According to r2SCAN, Zr$_{3}$Co$_{2}$Rh (P4/mmm, tetragonal) has a ΔE$_{f}$ of -0.5 eV per atom.
At the PET-OMAD-S (machine-learned potential) level, ordered CaCuSi$_{0.5}$Ge$_{0.5}$ (P$\bar{6}$m2, hexagonal) shows a ΔE$_{f}$ of -0.4 eV per atom.
At the PET-OMAD-S (machine-learned potential) level, CaAu$_{2}$In (P4/mmm, tetragonal) shows a ΔE$_{f}$ of -0.5 eV per atom.
At the HSE06 level, Y3GaS2 (Immm) shows a ΔE$_{f}$ of -1.7 eV per atom.
According to r2SCAN, La$_{2}$Fe$_{2}$P$_{2}$N (C2/m, monoclinic) has a ΔE$_{f}$ of -1.1 eV per atom.
At the vdW-DF3-opt1 level, C$_{6}$H$_{10}$ClNPbS$_{2}$ (P$\bar{1}$, triclinic) (remark: doubtful: it includes the strain energy of another functional's geometry) shows a ΔE$_{f}$ of -0.2 eV per atom.
At the BLYP level, L21 TaNi$_{2}$Al shows a ΔE$_{f}$ of -0.5 eV per atom.
According to LDA, BaRh$_{2}$Sb$_{2}$ (I4/mmm, tetragonal) has a ΔE$_{f}$ of -0.6 eV per atom.
At the PET-OMat-S (machine-learned potential) level, Ag$_{2}$B (P6$_{3}$/mmc, hexagonal) shows a ΔE$_{f}$ of 0.7 eV per atom.
According to r²SCAN+D3(BJ), BiSbS$_{3}$ (Pmn2$_{1}$, orthorhombic) has a ΔE$_{f}$ of -0.4 eV per atom.
According to r2SCAN, YTaPt$_{2}$Sn$_{2}$ (Pmn2$_{1}$, orthorhombic) has a ΔE$_{f}$ of -0.9 eV per atom.
At the r²SCAN+U level, Y2Cr2O7 (C2/m) shows a ΔE$_{f}$ of -2.9 eV per atom.
At the r²SCAN+U level, PuNbO$_{4}$ (C2/c, monoclinic) shows a ΔE$_{f}$ of -3.4 eV per atom.
According to r2SCAN, Ti2TaNb (P4/mmm) has a ΔE$_{f}$ of 0.1 eV per atom.
According to r²SCAN+rVV10, C$_{32}$H$_{24}$N$_{2}$O$_{8}$Rh$_{2}$ (C2/m, monoclinic) has a ΔE$_{f}$ of -0.2 eV per atom.
According to r2SCAN, TiFeAs (P$\bar{6}$2m, hexagonal) has a ΔE$_{f}$ of -0.7 eV per atom.
According to PET-OMAD-S (machine-learned potential), ordered Sc$_{0.5}$In$_{0.25}$Al$_{0.25}$N (Cmmm, orthorhombic) has a ΔE$_{f}$ of -1.2 eV per atom.
According to r2SCAN, MnFe2Sn3 (Cmmm) has a ΔE$_{f}$ of 0.0 eV per atom.
According to PBEsol, NiO (R$\bar{3}$m, rhombohedral) has a ΔE$_{f}$ of -0.6 eV per atom. Measurements on NiO (R-3m) find a formation enthalpy of -239.7 kJ/mol (powder, 298 K, experimental value from Kubaschewski's thermochemical tables).
At the HSE06 level, ordered AgGaS$_{1.5}$Te$_{0.5}$ (C2, monoclinic) shows a ΔE$_{f}$ of -0.6 eV per atom.
At the r²SCAN+rVV10 level, Al$_{2}$AmSe$_{4}$ (Cccm, orthorhombic) shows a ΔE$_{f}$ of -1.3 eV per atom.
According to AM05, Na2CdZn3AlGaS8 (P1) (remark: doubtful: it includes the strain energy of another functional's geometry) has a ΔE$_{f}$ of -0.8 eV per atom.
According to r²SCAN+SOC, Sc3Sb2Se (Immm) has a ΔE$_{f}$ of -1.4 eV per atom.
According to PBEsol, Pr2CuNi3B4 (C222) has a ΔE$_{f}$ of -0.3 eV per atom.